{"formula": "tetragonal BaAgSeF", "sg": "P4/nmm, no. 129", "case": "+1% uniaxial strain along [100]", "xc": "DFT-HSE06", "remark": "without LO-TO splitting", "top zone-centre optical mode [1/cm]": 260}
{"formula": "Cu2CdSnTe4", "sg": "I-42m", "xc": "DFT-PBEsol", "remark": "without LO-TO splitting", "top zone-centre optical mode [1/cm]": 184, "experimental value": "highest zone-centre phonon = 196 cm⁻¹ (powder, Raman)"}
{"formula": "tetragonal CaPtLi2", "sg": "P4/mmm, no. 123", "case": "on the lattice of CaPtAu2", "xc": "MACE-MPA-0 (machine-learned potential)", "remark": "without LO-TO splitting", "top zone-centre optical mode [1/cm]": 384}
{"formula": "trigonal BaSbAs", "sg": "P3m1, no. 156", "xc": "DFT-PBEsol", "remark": "without LO-TO splitting", "top zone-centre optical mode [1/cm]": 112}
{"formula": "PbO2", "sg": "C2/m", "xc": "DFT-PBEsol", "remark": "without LO-TO splitting", "top zone-centre optical mode [1/cm]": 608, "experimental value": "PbO2 (P42/mnm): highest zone-centre phonon = 653 cm⁻¹ (Raman)"}
{"formula": "tetragonal Rb2TeF4Br2", "sg": "I4/mmm, no. 139", "xc": "DFT-r2SCAN", "remark": "without LO-TO splitting", "top zone-centre optical mode [1/cm]": 481}
{"formula": "N", "sg": "P63/mmc", "case": "+3% uniaxial strain along [11-20]", "xc": "BEEF-vdW", "remark": "without LO-TO splitting", "top zone-centre optical mode [1/cm]": 2429, "experimental value": "unstrained N2 (Pa-3): highest zone-centre phonon = 2328 cm⁻¹ (Raman)"}
{"formula": "HP1-silicon disulfide", "case": "at 4 GPa", "xc": "rVV10", "remark": "without LO-TO splitting", "top zone-centre optical mode [1/cm]": 581, "experimental value": "SiS2 (bulk chain structure of edge-sharing tetrahedra, Ibam) at ambient pressure: highest zone-centre phonon = 630 cm⁻¹ (Raman)"}
{"formula": "cubic thallium vanadium sulfide", "sg": "I-43m, no. 217", "xc": "r2SCAN+rVV10", "remark": "without LO-TO splitting", "top zone-centre optical mode [1/cm]": 472}
{"formula": "K2SrTa2O7", "sg": "I4/mmm", "xc": "DFT-r2SCAN", "remark": "without LO-TO splitting", "top zone-centre optical mode [1/cm]": 810}
{"formula": "tetragonal ordered Hg0.2Zn0.8S", "sg": "I-4m2, no. 119", "xc": "PET-MAD-S 1.6+D3(BJ) (machine-learned potential)", "remark": "without LO-TO splitting", "top zone-centre optical mode [1/cm]": 324}
{"formula": "monoclinic ordered RbIBr0.5Cl0.5", "sg": "Cm, no. 8", "xc": "DFT-PBEsol", "remark": "without LO-TO splitting", "top zone-centre optical mode [1/cm]": 186}
{"formula": "orthorhombic Rb2AuCl", "sg": "Cmcm, no. 63", "case": "-2.4% uniaxial strain along [010]", "xc": "DFT-r2SCAN", "remark": "without LO-TO splitting", "top zone-centre optical mode [1/cm]": 164}
{"formula": "MnCo5Ni2", "sg": "I4/mmm", "xc": "DFT-r2SCAN", "remark": "without LO-TO splitting", "top zone-centre optical mode [1/cm]": 326}
{"formula": "In2Au3As5", "sg": "R3m", "case": "on the lattice of In2Au3Sb5", "xc": "MACE-MPA-0 (machine-learned potential)", "remark": "without LO-TO splitting", "top zone-centre optical mode [1/cm]": 145}
{"formula": "hexagonal CsGdS2", "sg": "P63/mmc, no. 194", "xc": "r2SCAN+rVV10", "remark": "without LO-TO splitting", "top zone-centre optical mode [1/cm]": 284}